Simulation summary

According to r2SCAN+rVV10, Fr5AuO2Te [P4/mmm] has an energy spacing of the two uppermost valence bands of 0.00 eV.
At the r2SCAN level, triclinic V₇P₆O₂₄ [P1̄] shows a rigidity modulus of 59 GPa and an E of 151 GPa.
According to r2SCAN+U, MnP4O11 [P21/c] has a cell volume per atom of 14 A^3/atom. Experimentally, it has a volume of 13.73 Å³/atom (diffraction).
According to r2SCAN+rVV10, triclinic C₁₀H₈N₂O₇P₂Sn₃ [P1̄] has a C11 of 14.6 GPa, a C12 of 14.2 GPa, a C13 of 8.3 GPa, a C22 of 76.9 GPa, a C23 of 13.0 GPa and a C33 of 41.8 GPa.
According to r2SCAN with HSE06 band edges, the a-Al₂O₃–RuZn interface (remark: a learned potential made the glass; doubtful) has a hole injection barrier of 4.512 eV.
At the PBEsol level, orthorhombic Nb₃Cu₂AuZn₆ intermetallic [Cmmm] shows a theoretical bandgap of 0.0 eV.
According to r2SCAN+rVV10, C19H16ClNO2 [P-1] has a magnitude of C_Q(Cl) of 68.8 MHz and a highest-frequency Cl NQR line of 34.5 MHz.
At the r2SCAN level, cubic CuSc₂₇N₂₆ (copper scandium nitride) [Fm3̄m] (nonmagnetic calculation) shows a crystal density of 4.36 g/cc, a cohesive energy (E_coh) of 6.44 eV atom⁻¹ and a density of states at the Fermi level of 0.13 per eV per atom.
According to r2SCAN+U, monoclinic FeBa₂As₂O₆ [C2/m] has a Curie–Weiss θ of 2.1 K.
According to r2SCAN, trigonal In₂Ga₄O₉ (indium gallium oxide) [P3̄c1] has a max. principal κ_L (300 K, BTE, r2SCAN) of 8.68 W/m-K.
According to r2SCAN+U, orthorhombic LiNiCo₂F₈ (lithium nickel cobalt fluoride) [Cmmm] has a mean atoms-in-molecules (AIM) charge on Li of 0.93 e, a mean atoms-in-molecules (AIM) charge on Ni of 1.52 e, a mean atoms-in-molecules (AIM) charge on Co of 1.80 e and a mean atoms-in-molecules (AIM) charge on F of -0.75 e.
According to r2SCAN+SOC, orthorhombic Cs₂HgI (cesium mercury iodide) [Cmcm] has a ΔE_f of -1.1 eV atom⁻¹.
According to r2SCAN, monoclinic Sr₂Mg₆Al intermetallic [C2/m] has an interband contribution to ε_2 at 0.5 eV of 82, an interband contribution to ε_2 at 0.75 eV of 76, an interband contribution to ε_2 at 1 eV of 48, an interband contribution to ε_2 at 1.25 eV of 36, an interband contribution to ε_2 at 1.5 eV of 24 and an interband contribution to ε_2 at 2 eV of 14.
According to PET-OMat-S (machine-learned potential), a (010) slab of monoclinic tungsten diphosphide (9.4 Å slab) has a specific surface energy of 1.7 J/m^2.
According to HSE06 with spin–orbit coupling, hole-type charge carriers in monoclinic IrAsP [P2₁/c] has a maximum PF/τ at 300 K with a Seebeck coefficient of at least 100 μV/K in magnitude of 8.0 ×10¹⁰ W/(m K² s) and a maximum PF/τ at 600 K with a Seebeck coefficient of at least 100 μV/K in magnitude of 37 ×10¹⁰ W/(m K² s).
According to r2SCAN with HSE06 band edges, a Si_Al center in 2H-silver aluminum oxide (reservoirs: phases into which the host would decompose) (remark: further charges may be stable) has a defect formation energy ΔH_D,q (q = 0, E_F = E_V) of 2.62 eV.
According to r2SCAN+rVV10, tetragonal CaAl₂Cl₈ (calcium aluminum chloride) [I4₁/acd] has a m_e* in the ab plane of 0.48 mₑ and a m_e*[001] of 0.51 mₑ.
According to Boltzmann equation in r2SCAN+U, orthorhombic YMoO₃ (yttrium molybdenum oxide) [Pnma] (temperature: 300) has an average frequency-normalised phonon broadening at 300 K at the r2SCAN+U level of 6.5 % and a relative contribution of phonon coherences to the lattice thermal conductivity at 300 K (BTE, r2SCAN+U) of 29.00 %.
According to r2SCAN+U shifted to the HSE06 gap, triclinic CuMn₂V₃P₆O₂₄ [P1] has a RI at 589 nm (15° from the c axis) of 1.94, a RI at 589 nm (vibration direction 17° from b) of 1.96 and an index of refraction at 589 nm approximately perpendicular to the bc-plane of 2.04.
According to r2SCAN+D3(BJ), monoclinic GaCl₂I [C2/m] has a lowest optical phonon frequency at Γ (imaginary shown as negative) of 36.15 cm-1.
At the r2SCAN level, monoclinic Ga₂Ge (gallium germanide) [P2/m] shows a crystal density of 5.65 g/cc, a signed distance to the hull of all other phases (positive above) of 72 meV/atom, a cohesive energy (E_coh) of 3.11 eV atom⁻¹ and a density of states at the Fermi level of 0.12 per eV per atom.
According to r2SCAN, rhombohedral ScCu₄ZnGa₂ intermetallic [R3̄m] has a mean atoms-in-molecules (AIM) charge on Sc of 1.55 e, a mean atoms-in-molecules (AIM) charge on Cu of -0.39 e, a mean atoms-in-molecules (AIM) charge on Zn of 0.21 e and a mean atoms-in-molecules (AIM) charge on Ga of -0.09 e.
At the r2SCAN level, monoclinic Li₂ZrSnSe₄ (lithium zirconium tin selenide) [P2/m] shows an ε′(633 nm) of 3.7 and an imaginary dielectric function ε_2(633 nm) of 8.3.
According to PET-MAD-S 1.6 (machine-learned potential), trigonal MgBeHg₂Te₄ (magnesium beryllium mercury telluride) [P3m1] has a K_0 of 41 GPa.